Task: estimate the r2SCAN result for RuFeV<sub>4</sub> (P4/mmm).
Answer: resistivity times mean free path along worst axis 15.1 ×10⁻¹⁶ Ω m² and spin polarisation of current 5 %

Task: estimate the r2SCAN result for Ba3Sr9Al4O16F4 (P422) (at 300 K).
Answer: cubic forces at classical thermal displacements percent of harmonic 15, four phonon percent of heat carrying phonons scattering 13 and tunnelling percent of conductivity 24

Task: estimate the r2SCAN result for Ir<sub>2</sub>RhNb<sub>3</sub> (P4/mmm).
Answer: field gradient Vzz (Rh) 4.77 ×10²¹ V/m² and field gradient's asymmetry (Rh) 0.00

Q: What does r2SCAN give for CoTiSi (P-62m)?
A: The volume is 12.7 Å³/atom.

Q: What does SCAN give for NaGaSe2 (I-42d)?
A: The energy of formation is -0.96 eV/atom.

Task: estimate the r2SCAN+rVV10 result for C<sub>7</sub>H<sub>6</sub>N<sub>4</sub>S (P-1).
Answer: mean electron mass 9.90 m_e

Q: What does r2SCAN+DMFT at 600 K with a fixed double counting, paramagnetic give for AlFe<sub>3</sub>NbHf (R3m) (double counting: fixed, bands: r2scan, kelvin: 600)?
A: The paramagnet's gap by DMFT is 0.0 eV.

Q: What does PBEsol + spin-orbit coupling give for tetragonal Ni<sub>3</sub>Ta?
A: The electron phonon coupling lambda is 0.16, the three lowest branches share of lambda is 37 %, the superconducting temperature is 0.00 K, the superconducting temperature anisotropic is 0.00 K, the Sommerfeld coefficient with phonon enhancement is 4.2 mJ/(K² mol of formula units) and the states of both spins at Fermi level is 0.38 per eV per atom.

Q: What does MACE-MPA-0 (machine-learned potential) give for LaHg<sub>5</sub>Sr<sub>4</sub> (P4/mmm)?
A: The shear modulus (Hill average) is 17.59 GPa, the Young's modulus (Hill average) is 44.30 GPa, the elastic constant C11 is 50.52 GPa, the elastic constant C12 is 21.52 GPa, the elastic constant C13 is 20.40 GPa and the elastic constant C33 is 50.67 GPa.

Task: estimate the PBEsol + spin-orbit coupling result for TaGe2 (P6222).
Answer: plasma energy (a) 3.7 eV and plasma energy (c) 3.7 eV

Task: estimate the r2SCAN result for AlV<sub>4</sub>Ti (Cmmm).
Answer: elastic constant (C44) 85.8 GPa, elastic constant (C55) 56.4 GPa and elastic constant (C66) 94.1 GPa

Task: estimate the LDA result for GaRu<sub>2</sub>P (P2<sub>1</sub>).
Answer: volume 13.2 Å³/atom

Q: What does r2SCAN and HSE06 give for CuRb<sub>4</sub>Si<sub>2</sub>O<sub>7</sub> (P-1)?
A: The electronic permittivity is 2.48, the ionic permittivity is 3.63, the refractive index is 1.57, the birefringence is 0.105, the reflectance below the gap is 0.050 and the electronic polarisability is 20.4 Å³ per formula unit.

Task: estimate the r2SCAN+U+rVV10 result for Mn<sub>2</sub>HgCs<sub>3</sub>Br<sub>9</sub> (R3m).
Answer: energy above hull 11 meV/atom, density 4.82 g/cm³ and formation energy with spin-orbit coupling -1.475 eV/atom

Q: What does r2SCAN+rVV10 give for PbSe (Cmcm)?
A: The mean Bader charge (Pb) is 0.91 e and the mean Bader charge (Se) is -0.91 e.

Task: estimate the HSE06 result for PtY<sub>6</sub>O<sub>12</sub> (R-3).
Answer: sizes of the largest moments within atomic spheres (Pt) 0.70 μB and sizes of the largest moments within atomic spheres (O) 0.21 μB

Task: estimate the r2SCAN result for Al<sub>3</sub>NaRb<sub>2</sub>F<sub>12</sub> (P2<sub>1</sub>/m) (at a temperature of 300 K).
Answer: lattice thermal conductivity (a) 1.1 W/(m K), lattice thermal conductivity (b) 1.9 W/(m K) and lattice thermal conductivity (c) 1.5 W/(m K)

Q: What does r2SCAN give for Al<sub>2</sub>K<sub>2</sub>Sb<sub>2</sub>O<sub>7</sub> (P-3m1)?
A: The electronic permittivity is 3.01, the ionic permittivity is 4.09, the refractive index is 1.73, the birefringence is 0.106, the reflectance below the gap is 0.072 and the electronic polarisability is 21.3 Å³ per formula unit.

Q: What does r2SCAN give for YRbO<sub>2</sub> (R-3m)?
A: The field gradient Vzz (O) is 0.19 ×10²¹ V/m², the field gradient's asymmetry (O) is 0.00, the quadrupole coupling size (O) is 0.118 MHz and the highest NQR line (O) is 0.035 MHz.

Task: estimate the r2SCAN result for migration of the nickel interstitial in zinc-blende AlAs (neutral charge state).
Answer: migration barrier (in all three dimensions) 0.56 eV

Task: estimate the r2SCAN result for ZnCuS<sub>2</sub> (P-4m2).
Answer: resistivity times mean free path along worst axis 21.3 ×10⁻¹⁶ Ω m² and spin polarisation of current -3 %

Experiment gives TaB2 (P6/mmm) a volume of 8.93 Å³/atom (diffraction).
Task: estimate the r2SCAN result for hexagonal TaB<sub>2</sub>.
Answer: volume 9.1 Å³/atom

Task: estimate the r2SCAN result for RuBaF<sub>6</sub> (P-1).
Answer: elastic constant (C45) 3.1 GPa, elastic constant (C46) 3.3 GPa and elastic constant (C56) 1.7 GPa

Task: estimate the r2SCAN result for CoIn2IO8 (Cmmm).
Answer: quadrupole coupling size (In) 151 MHz, highest NQR line (In) 24.8 MHz, field gradient Vzz (I) 5.82 ×10²¹ V/m², field gradient's asymmetry (I) 0.08, quadrupole coupling size (I) 96.9 MHz and highest NQR line (I) 29.0 MHz